PdGeSeS2 (C2/m), sulfur antisite on the selenium site, at the chemical potential limit most favorable to the defect by r²SCAN+rVV10 with HSE06 band edges -> formation energy with the Fermi level at midgap 0.08 eV
C10H11BrN4 (P-1) by r²SCAN+rVV10 shifted to the HSE06 gap -> n(0) 1.77, optical dielectric constant 3.12, n at 589 nm 1.81, Δn (long-wavelength limit) 0.415, Δn(589 nm) 0.473, V-number 23
In2AlSb3 (I-4m2), magnesium replacing aluminum by r²SCAN+rVV10 with HSE06 band edges -> ε(0/−) − Ev 0.02 eV, Ec − ε(0/−) 0.91 eV
Nb3Ru6Ti2Al (Immm) by HSE -> calculated energy band gap 0.00 eV
SrAu4Bi (F-43m) by r²SCAN -> first-neighbor distance r(Au–Au) 2.85 angstrom, Au–Bi nearest-neighbor distance 3.35 angstrom, Sr–Au nearest-neighbor distance 3.35 angstrom
Zn5In2Te8 (I-4m2) by Boltzmann equation in r²SCAN -> Wigner coherence term as a fraction of the total lattice thermal conductivity at 300 K (r2SCAN, Boltzmann transport) 2.11 %, ratio of κL in the most conductive direction to that in the least conductive at 300 K (Boltzmann transport, r²SCAN) 1.02, worst-direction phonon thermal conductivity kph at 300 K (Boltzmann transport, r2SCAN) 4.14 W/(m·K), mean ratio of phonon line width to phonon frequency at 300 K (DFT-BTE, r2SCAN) 1.29 %, Tr(κL)/3 at 300 K from DFT (r2SCAN) and the Boltzmann transport equation 4.20 W/(m·K), direction-averaged κL (r2SCAN, 300 K, 20 nm grains) 1.25 W/(m·K)
Ag2Sn3I8 (C2/m) by r²SCAN+rVV10 -> mean Bader charge on silver atoms 0.32 e, mean Bader charge on tin atoms 0.97 e, mean Bader charge on iodine atoms -0.44 e
wurtzite silver iodide by r²SCAN+rVV10 -> G 4.0 GPa, elastic modulus (E) 11.5 GPa, Poisson's ratio ν 0.44, D_calc 5.63 g/cm3, B 32.1 GPa, universal elastic anisotropy index 0.41; vs experiment: shear modulus = 4.39 GPa (wurtzite, 298 K, Hill average of measured single-crystal constants, ultrasonic pulse), Young's modulus = 12 GPa (β), Poisson's ratio = 0.4 (β), density = 5.68 g/cm³ (iodyrite), bulk modulus = 24 GPa (295 K)
Pb6S5Te (P-3m1), neutral sulfur vacancy (site 3 of 3), 36 atoms/cell by GGA-PBEsol -> calculated gap between the highest occupied and lowest unoccupied levels 0.136 eV
mercury selenide (Pnma) by r²SCAN -> G 8 GPa, elastic modulus (E) 20 GPa; vs experiment: HgSe (F-43m): shear modulus = 14.8 GPa (isotropic average of measured elastic constants)
YAlGe (P-6m2) by r²SCAN -> interband ε2 averaged over 800–2500 nm 41
(101)-oriented CuTaS3 surface (Pnma), terminated by Cu over S by r²SCAN -> E_surf 0.31 J/m^2